Calculated properties

Crystal; Symmetry; System; Method; Result; measured
tricobalt nitride (Co₃N); No. 182; ε_biax = -1.5% in the (112̄0) plane; PBEsol+DMFT; electronic specific-heat coefficient γ 39.572 mJ/(mol K²); -
Sc3Ga2; I4/mcm; -; DFT-r2SCAN; "convex hull distance ΔE_hull 0.0 meV per atom; cohesion energy 4.20 eV per atom; DOS(EF) 0.33 per eV per atom; γ_band 3.85 mJ/(mol K²); theoretical density 4.48 g/cm3"; -
CoRuZrSc; No. 216; -; PBEsol+DMFT; electronic specific-heat coefficient γ 6.304 mJ/(mol K²); -
AuSn with Co substituted for 2 of the 10 Au atoms; -; -; DFT-r2SCAN; "ΔV/V on formation from the elements -1.54 %; formation enthalpy -0.1429 eV/atom; energy relative to the lowest-energy decomposition products 0.0241 eV/atom"; -
Al₅NbTi₂; No. 139; -; DFT-r2SCAN; "lowest zone-center optical phonon frequency (negative if imaginary) 160.8 1/cm; mean coefficient of linear thermal expansion at room temperature 8.990 ppm/K; Grüneisen parameter at room temperature 1.475; Cp(300 K) 180.64 J/(mol K); third-law entropy at 298.15 K 185.20 J/(mol K)"; -
α-PbO2-type SnO2; Pbcn; -; first-order quasi-harmonic phonons in HSE06 (with r2SCAN's k-mesh correction); "Reuss bulk modulus BR at room temperature (HSE06) 198.6 GPa; HSE06 average coefficient of linear thermal expansion between 300 and 1000 K 5.2 ppm/K; average linear thermal expansion coefficient at room temperature (HSE06) 3.9 ppm/K; average Grüneisen parameter at room temperature (HSE06) 0.90; constant-pressure heat capacity Cp at room temperature (HSE06) 55.2 J/(mol K); rate of pressure rise with temperature at constant volume (HSE06, 300 K) 2.31 MPa/K"; "bulk modulus 208 GPa (powder, X-ray diffraction in a diamond anvil cell); SnO2 (P42/mnm): heat capacity 52.59 J/(mol K) (298.15 K, evaluated compilation); SnO2 (rutile, P42/mnm): linear thermal expansion coefficient 3.4 10⁻⁶/K, Grüneisen parameter 0.892 (298 K, thermodynamic, from measured expansion, bulk modulus and heat capacity)"
anticotunnite lithium sulfide (Li2S); -; -; DFT-r2SCAN; "heat capacity Cv at 50 K 7.5 J/(mol K); heat capacity Cv at 100 K 27.3 J/(mol K); heat capacity Cv at 200 K 53.1 J/(mol K); heat capacity Cv at 298 K 63.3 J/(mol K); heat capacity Cv at 600 K 71.7 J/(mol K); heat capacity Cv at 1000 K 73.8 J/(mol K)"; -
Rb2Pu2Br7; Cmmm; -; r2SCAN+U; "convex hull distance ΔE_hull 20 meV per atom; DOS(EF) 0.80 per eV per atom; γ_band 20.8 mJ/(mol K²); theoretical density 4.86 g/cm3; DOS(EF) (with SOC) 0.88 per eV per atom"; -